compound; symmetry; case; expt.; method; remark; result
(010) Rh2Ni surface; No. 59; 9.2 Å thin film; -; HSE03; -; calculated band gap 0.0 eV
Cu2InAlTe4; I-42m; electrons; -; r²SCAN with spin–orbit coupling; The undoped crystal's own electrons and holes change the coefficient by 10 μV/K or more up to 10¹⁸ per cm³ at 600 K and up to 10¹⁹ at 900 K, and the second set's often at heavier doping and lower temperature too. Those values hang on the gap, and on giving electrons and holes the same relaxation time. r2SCAN usually makes a gap too narrow. HSE06 gives these bands a gap of 1.00 eV; "Seebeck coefficient at 300 K (doping 1e+18 per cm³) -376 μV/K; Seebeck coefficient at 300 K (doping 1e+19 per cm³) -188 μV/K; Seebeck coefficient at 300 K (doping 1e+20 per cm³) -60 μV/K; Seebeck coefficient at 300 K (doping 1e+21 per cm³) -25 μV/K"
C10H10Br2Cl4CuN2; No. 15; -; -; r²SCAN+rVV10; -; "effective density of valence states at 300 K 1.1e+21 per cm³; distance to the next valence band of its spin 0.00 eV; distance to the valence top of the other spin 0.07 eV"
C10H4F2; P21/c; -; -; r²SCAN+rVV10; -; "energy above hull 516 meV/atom; cohesive energy 5.46 eV/atom; density 1.57 g/cm³"
In0.5625Al0.4375As/GaAs0.1875Sb0.8125 on InP(110); -; -; -; HSE06 with spin–orbit coupling; -; "electron barrier from the first layer into the second 0.267 eV; hole barrier from the first layer into the second -0.941 eV; calculated first layer's gap 1.30 eV; calculated second layer's gap 0.625 eV"
Sr3SeS2; No. 71; conduction-band electrons; -; HSE06 with spin–orbit coupling; -; "Seebeck coefficient at 600 K (doping 1e+18 per cm³) -581 μV/K; Seebeck coefficient at 600 K (doping 1e+19 per cm³) -384 μV/K; Seebeck coefficient at 600 K (doping 1e+20 per cm³) -195 μV/K; Seebeck coefficient at 600 K (doping 1e+21 per cm³) -58 μV/K"
ordered AlP0.25As0.75; No. 156; -; -; DFT (PBEsol); -; mean electron mass 0.34 m_e
AgCrSe2; No. 194; -; -; DFT (r2SCAN); -; "nearest neighbours (Ag–Se) 2.48 Å; nearest neighbours (Cr–Se) 2.53 Å"
YTe5; No. 63; -; -; r²SCAN+rVV10; -; "permittivity at 633 nm (ε1) -3.3; permittivity at 633 nm (ε2) 7.6"
La2Pd5Cu5; No. 47; -; -; DFT (r2SCAN); -; "mean Bader basin volume (La) 20.7 Å³; mean Bader basin volume (Pd) 18.0 Å³; mean Bader basin volume (Cu) 14.2 Å³"
rhombohedral GeTe; -; at 0.5 GPa; GeTe (R3m) at ambient pressure: thermal conductivity = 1.75 W/(m K) (polycrystal, 295 K, less the electrons' part, laser flash); DFT (r2SCAN); doubtful; lattice thermal conductivity across the c axis at 300 K 4.332 W/(m K)
4H-SiC; No. 186; defect pair of an oxygen substitutional on carbon and a phosphorus substitutional on silicon; -; hybrid DFT (HSE06); -; "binding energy (positive if they attract) (O_C(+2) + P_Si(+1) → O_C–P_Si(+3)) -1.71 eV; binding energy (positive if they attract) (O_C(+1) + P_Si(+1) → O_C–P_Si(+2)) 0.17 eV; binding energy (positive if they attract) (O_C(0) + P_Si(+1) → O_C–P_Si(+1)) 1.57 eV"
(210) Ag2CdGeSe4 surface; No. 33; -; -; DFT (r2SCAN); -; surface energy 0.2 J/m2
NbSbO5; C2/c; 121Sb Mössbauer spectrum; -; DFT (r2SCAN); -; "isomer shift against InSb (Sb) 9.00 mm/s; quadrupole coupling (Sb) -3.95 mm/s; field gradient Vzz (Sb) 9.01 ×10²¹ V/m²; field gradient's asymmetry (Sb) 0.72"
Gd4ZrO4Se4; No. 12; -; -; DFT (r2SCAN); -; "energy above hull 19 meV/atom; cohesive energy 6.28 eV/atom; density 6.89 g/cm³"
C10H10Li2O8S2; No. 14; -; -; r²SCAN+rVV10; -; "field gradient Vzz (Li) -0.088 ×10²¹ V/m²; field gradient's asymmetry (Li) 0.14; quadrupole coupling size (Li) 0.085 MHz; highest NQR line (Li) 0.043 MHz; field gradient Vzz (S) -2.09 ×10²¹ V/m²; field gradient's asymmetry (S) 0.49"
InAlGaP3; Cc; -; -; r²SCAN+D3(BJ)-ATM; -; hole mass (harmonic mean over directions) 0.270 m_e
VC10N2H8F3; No. 23; -; -; r²SCAN+rVV10; -; mean electron mass 12.00 m_e
ZrIr2Au; No. 123; -; -; PET-OMAD-S (machine-learned potential); -; volume 16 Å³/atom
ZnGaAlO4; No. 74; interstitial hydrogen atom, at the defect's most favorable μ limit; -; r²SCAN with HSE06 band edges; -; "formation energy with Fermi level at valence band top (charge +1) -1.27 eV; formation energy with Fermi level at valence band top (charge 0) 3.50 eV; formation energy with Fermi level at valence band top (charge -1) 7.32 eV"
(110) LiFe2Ga4 surface; No. 139; -; -; DFT (r2SCAN); -; surface energy 1.1 J/m2
Cs2Hg2Te3; No. 12; -; -; DFT (PBEsol); -; lowest optical phonon at the zone centre (negative if imaginary) -32.61 cm⁻¹
NaMnCl3; R-3; -; -; r²SCAN with spin–orbit coupling; -; "magnetic anisotropy constant -0.15 MJ/m³; magnetic anisotropy energy -0.11 meV per magnetic atom"
NbOCl2; No. 5; -; -; r²SCAN with spin–orbit coupling; -; r2SCAN gap with the coupling 1.10 eV
Ir7Al; Fm-3m; -; -; DFT (PBEsol); -; density of states within about 0.4 eV of the Fermi level 0.803 states/eV per atom
SiO2 (110) (I-42d) on a cubic CaS (100) substrate; -; -; -; r²SCAN+rVV10; -; "work of separation 0.522 J/m²; shortest distance across 2.10 Å; interface dipole 2.36 eV"
Sr2RhIrO8; No. 2; -; -; DFT (r2SCAN); -; "hole mass (at 4° from b) 0.74 m_e; hole mass (at 26° from [1−11]) 4.9 m_e; hole mass (at 18° from the normal to the ab plane) 11 m_e"
ordered Mg0.4Cd0.2Zn0.4Te; No. 119; -; -; r²SCAN+rVV10; -; bulk modulus 44 GPa
RbZn2SbH2; No. 63; -; -; DFT (r2SCAN); -; distance to the next valence band 0.11 eV
BiSnBS4; No. 4; antimony substitutional on tin, at the defect's most favorable μ limit; -; r²SCAN+rVV10 with HSE06 band edges; -; formation energy with Fermi level in mid gap 0.42 eV
ordered Sr0.75Ca0.25S; No. 65; -; -; a model fitted to full electron-phonon transport (PBEsol, on bands fitted to HSE06's, with spin-orbit coupling); -; best power factor with holes, as a mean over directions, by a model fitted to full matrix elements 3.9 μW/(cm K²)
Fe2Ni; P-3m1; -; -; DFT (PBEsol); -; calculated band gap 0.0 eV